Task: estimate the r2SCAN+rVV10 result for Cs₂KUTe₄ (P2/m).
Answer: computed smallest direct band-gap energy Eg,dir 0.52 eV and computed fundamental gap including spin–orbit effects 0.29 eV

Q: What does HSEsol give for 8H hexagonal perovskite LiBa₄Ta₃O₁₂?
A: The computed smallest direct band-gap energy Eg,dir is 4.68 eV.

Q: What does HSE06 give for Zr₂FePtSb₂ (I-42d)?
A: The computed smallest direct band-gap energy Eg,dir is 1.75 eV, the computed fundamental gap including spin–orbit effects is 1.55 eV and the computed direct band gap with SOC is 1.70 eV.

Q: What does HSE06 give for Lu₂O₂Se (P6₃/mmc)?
A: The computed smallest direct band-gap energy Eg,dir is 3.03 eV and the computed fundamental gap including spin–orbit effects is 2.86 eV.

Task: estimate the HSE06 result for Sn₃P₂Se₆ (P-3).
Answer: computed smallest direct band-gap energy Eg,dir 1.01 eV, computed fundamental gap including spin–orbit effects 0.26 eV and computed direct band gap with SOC 0.97 eV

Q: What does HSE06 give for C₂₁H₁₆N₂ (P-1)?
A: The computed smallest direct band-gap energy Eg,dir is 4.23 eV and the computed fundamental gap including spin–orbit effects is 4.15 eV.

Q: What does r2SCAN+rVV10 give for Sr₂Sb₂Se₅ (Ima2)?
A: The computed smallest direct band-gap energy Eg,dir is 0.56 eV.

Task: estimate the HSE06 result for ScAl(BO₃)₂ (R-3).
Answer: computed smallest direct band-gap energy Eg,dir 6.75 eV

Task: estimate the r2SCAN result for MgNb₂O₆ (C2/m).
Answer: computed smallest direct band-gap energy Eg,dir 4.41 eV
Experimentally, MgNb2O6 (Pbcn) has an optical gap of 4.2 eV (single crystal, 15 K, optical absorption edge).